DFT results

r2SCAN gives Sr3Y2O6 (#139) a volume of 17.1 Å³ per atom. r²SCAN+U gives Mg3GeO5 (#2) (without spin polarization) a volume of 9.9 Å³ per atom. PET-MAD-S 1.6 (machine-learned potential) gives Ge2HfN4 (#160) a volume of 11.1 Å³ per atom. SOGGA11 gives SnPb3STe3 (#25) a volume of 31.3 Å³ per atom. PBEsol predicts that Al3PSb2 (P3m1) (+1.6% uniaxial strain along [0001]) has a volume of 26.4 Å³ per atom. r2SCAN gives TaVGa (#74) a volume of 15.1 Å³ per atom. SevenNet-l3i5 (machine-learned potential) predicts that CuZnP2O7 (#12) (remark: not the ground state) has a volume of 11.4 Å³ per atom. r2SCAN predicts that Sc6CrRu5 (#65) has a volume of 16.7 Å³ per atom. rev-vdW-DF2 gives RbOsOBr4 (#12) a volume of 26.1 Å³ per atom. SevenNet-l3i5 (machine-learned potential) gives A15 Nb3Ge (under uniaxial strain of +1.5% in the [110] direction) a volume of 17.5 Å³ per atom. Measurements on unstrained Nb3Ge (Pm-3n) find a volume of 17.25 Å³/atom (diffraction). PET-OMat-S (machine-learned potential) predicts that Ti5TaRu6 (#65) has a volume of 14.9 Å³ per atom. r2SCAN predicts that Y3Ru4Ga4 (#71) has a volume of 18.5 Å³ per atom.